{"compound": "monoclinic RbLaGeSe4", "space_group": "P21", "method": "r2SCAN+rVV10", "formation enthalpy [eV/atom]": -1.40}
{"compound": "orthorhombic SiB3", "space_group": "Imma", "system": "Si vacancy (V_Si), Wyck. 8h, x/a = 0, y/b = 0.15, z/c = 0.0", "method": "r2SCAN with HSE06 band edges", "remark": "further charges may be stable", "ZPL energy for hole capture by the -1 charge state [eV]": 1.52, "E_rel (h⁺ capture at q = -1) [eV]": 0.28, "avg. phonon energy (h⁺ capture at q = -1) [meV]": 70, "lower bound on the Huang–Rhys factor S for hole capture in charge state -1": 4.1, "classical hole capture barrier (q = -1) [eV]": 1.33, "photoluminescence peak energy for radiative recombination of a valence-band hole with the defect in charge state -1 [eV]": 1.23}
{"compound": "trigonal SrCaVF6", "space_group": "P-31c", "method": "r2SCAN+U", "phonon free energy at 50 K [meV atom⁻¹]": 45, "phonon free energy at 100 K [meV atom⁻¹]": 42, "phonon free energy at 200 K [meV atom⁻¹]": 29, "phonon free energy at 298 K [meV atom⁻¹]": 5, "phonon free energy at 600 K [meV atom⁻¹]": -106, "phonon free energy at 1000 K [meV atom⁻¹]": -311}
{"compound": "cubic CeO2", "system": "sheared by +4.5% between the [001] and [110] axes", "method": "r2SCAN+D3(BJ)", "lowest optical-branch frequency at the BZ center (negative for an imaginary mode) [cm⁻¹]": 264.5, "orientationally averaged electronic relative permittivity εr,∞": 6.873, "n∞ (orientational average)": 2.622, "experiment": "unstrained CeO2 (Fm-3m): electronic permittivity = 5.31 (single crystal, transmissivity and reflectivity); unstrained CeO2 (cubic, Fm-3m): refractive index = 2.2 (at 5000 nm)"}
{"compound": "L11 PtCu", "method": "DFT (r2SCAN)", "CIE L*": 84, "a*": 0.00, "b*": 4, "C*": 4}
{"compound": "triclinic CuSb6O8(SO4)2", "space_group": "P-1", "method": "r2SCAN+rVV10", "hole effective density of states (Nv) at 300 K [per cm³]": 2e+20, "ΔE to next VB (same spin) [eV]": 0.13}
{"compound": "tetragonal K2MnV2O7", "space_group": "P-421m", "method": "r2SCAN+U", "phonon free energy at 50 K [meV atom⁻¹]": 64, "phonon free energy at 100 K [meV atom⁻¹]": 61, "phonon free energy at 200 K [meV atom⁻¹]": 47, "phonon free energy at 298 K [meV atom⁻¹]": 25, "phonon free energy at 600 K [meV atom⁻¹]": -79, "phonon free energy at 1000 K [meV atom⁻¹]": -272}
{"compound": "Ca2In3Sn3", "space_group": "Pmmm", "method": "DFT (r2SCAN)", "remark": "metallic, and in good metals electrons carry most of the heat", "bulk/shear modulus ratio": 3.03, "vl [km/s]": 3.27, "vt [km/s]": 1.57, "mean sound velocity vm [km/s]": 1.76, "Debye temperature TD [K]": 176, "minimum phonon thermal conductivity [W/(m·K)]": 0.40}
{"compound": "La4MnOSe6", "space_group": "P63mc", "method": "DFT (r2SCAN)", "E_hull [meV atom⁻¹]": 5, "cohesive energy of the solid [eV/atom]": 5.41, "theoretical density [g cm⁻³]": 6.16}
{"compound": "monoclinic Pd8Al2Sb", "space_group": "C2/m", "method": "DFT (r2SCAN)", "aluminum electric field gradient (Vzz) [×10²¹ V/m²]": 1.27, "(Vxx − Vyy)/Vzz at the Al site": 0.50, "modulus of the aluminum nuclear quadrupole coupling e²Qq/h [MHz]": 4.49, "highest zero-field quadrupole resonance frequency of the Al nuclei [MHz]": 1.29, "antimony electric field gradient (Vzz) [×10²¹ V/m²]": -10.4, "(Vxx − Vyy)/Vzz at the Sb site": 0.27}
{"compound": "monoclinic TlHgPS4", "space_group": "P21/m", "method": "r2SCAN+rVV10 shifted to the HSE06 gap", "theoretical absorption edge offset above Eg [eV]": 0.48, "absorption threshold for vertical transitions at α = 10 μm⁻¹ [eV]": 3.09, "absorption coefficient at 589 nm from direct transitions [per μm]": 0.00, "ideal solar cell efficiency for a 0.5 μm thick absorber with direct absorption only [%]": 10.3}
{"compound": "hexagonal Gd5Si3", "space_group": "P63/mcm", "method": "r2SCAN+rVV10", "magnetic moment [μB per atom]": 4.75}
{"compound": "Sc3MgSi", "space_group": "Cmce", "method": "DFT (r2SCAN)", "remark": "the magnetic order is undecided", "max. atomic moment [Bohr magnetons]": 0.38, "Js [T]": 0.00, "absolute value of the spin polarization at EF [%]": 0.00, "energy by which FM order is favored over the best competing order [meV per magnetic atom]": -1}
{"compound": "TiO2", "space_group": "P42/mnm", "system": "S migration by the vacancy mechanism, rutile, on O's site, paired with a vacancy of O, charge +2", "method": "hybrid DFT (HSE06)", "migration energy barrier Em parallel to the (0 0 1) plane [eV]": 1.61, "highest transition state energy for dopant hopping [eV]": 0.30}
{"compound": "BaSrO2", "space_group": "R-3m", "system": "Li on Sr's site", "method": "r2SCAN with HSE06 band edges", "no. of unpaired e⁻ (charge +1)": 0.00, "no. of unpaired e⁻ (charge 0)": 1, "no. of unpaired e⁻ (charge -1)": 0.00}
{"compound": "Rb7Mn2I11", "space_group": "C2/c", "method": "r2SCAN+U", "remark": "the magnetic order is undecided", "max. atomic moment [Bohr magnetons]": 4.67, "Js [T]": 0.00, "energy by which FM order is favored over the best competing order [meV per magnetic atom]": 0.0}
{"compound": "tetragonal Ca2Rh5AlP2", "space_group": "P4/mbm", "method": "DFT (r2SCAN)", "mean imaginary part of the interband dielectric function from 800 to 2500 nm": 28}
{"compound": "NASICON-type Na4Zr2Si3O12", "method": "r2SCAN shifted to the HSE06 gap", "n(E ⊥ c) at 589 nm": 1.71, "refractive index nc at 589 nm": 1.68, "experiment": "refractive index = 1.715 (hexagonal, at 589 nm, in the basal plane), refractive index = 1.692 (hexagonal, at 589 nm, along c)"}
{"compound": "VRuBi", "space_group": "P4/nmm", "method": "r2SCAN+rVV10", "occupation n_6p per Bi atom": 3.1, "Bi 6p-band center vs. EF (occupied states) [eV]": -3.94}
{"compound": "A15 Cr3Ge", "method": "DFT-PBEsol", "lowest optical-branch frequency at the BZ center (negative for an imaginary mode) [cm⁻¹]": 159.4}
{"compound": "tetragonal MgHgCd2S4", "space_group": "I-42m", "system": "Eu-for-Hg substitution (Eu_Hg)", "method": "r2SCAN+rVV10 with HSE06 band edges", "photoluminescence linewidth at 300 K for recombination of a conduction-band electron with the defect in charge state +1 [eV]": 0.28}
{"compound": "IGO glass (In:Ga = 95:5)", "method": "r2SCAN+rVV10", "remark": "a learned potential made the glass; this method failed its lab check; its conductivities tend to be low", "Allen–Feldman thermal conductivity κAF at 300 K [W/(m·K)]": 0.770, "heat diffusivity at 300 K [mm²/s]": 0.315}
{"compound": "W", "method": "DFT (r2SCAN)", "1D u_rms(W) at 298 K [Å]": 0.045}
{"compound": "orthorhombic BiSbSe3", "space_group": "Pnma", "method": "r2SCAN+rVV10 and r2SCAN", "wavenumber of the most intense infrared band [cm⁻¹]": 78, "IIR of the strongest band [km/mol]": 921, "combined IR intensity of all vibrational modes [km/mol]": 2392, "highest polar LO phonon frequency [cm⁻¹]": 222}